Calculated properties

According to HSE, Mn2PuS4 (Cmcm) has a calculated energy gap for one spin direction of 2.02 eV. According to r²SCAN, BaMgZn2Al2 (P-3m1) has a C_abs/V of a small sphere in water (400–700 nm) of 11 μm²/μm³ and a C_abs/V of a small sphere in water (700–1350 nm) of 4.7 μm²/μm³. According to r2SCAN+rVV10, melt-quenched amorphous Zn–In–Ge–Sn–O (25.2 at.% Zn, 10.4 at.% In, 5.2 at.% Ge, 2.6 at.% Sn and 56.5 at.% O) (remark: a learned potential made the glass) has a density of 5.879 g/cm³, a Young's modulus of 96.252 GPa, a ⟨CN_cation⟩ of 4.665, an average distance between bonded atoms of 2.019 Å and a formation energy E_f of -1.661 eV atom⁻¹. According to TASK, FeSi2 (Cmce) (+1.5% biaxial strain in the (100) plane) has a harmonic mean of the directional hole effective masses of 0.283 m0. When unstrained FeSi2 (Cmce) is measured, the hole mass is 0.9 m_e (multi-band fit to Udono's measured conductivity).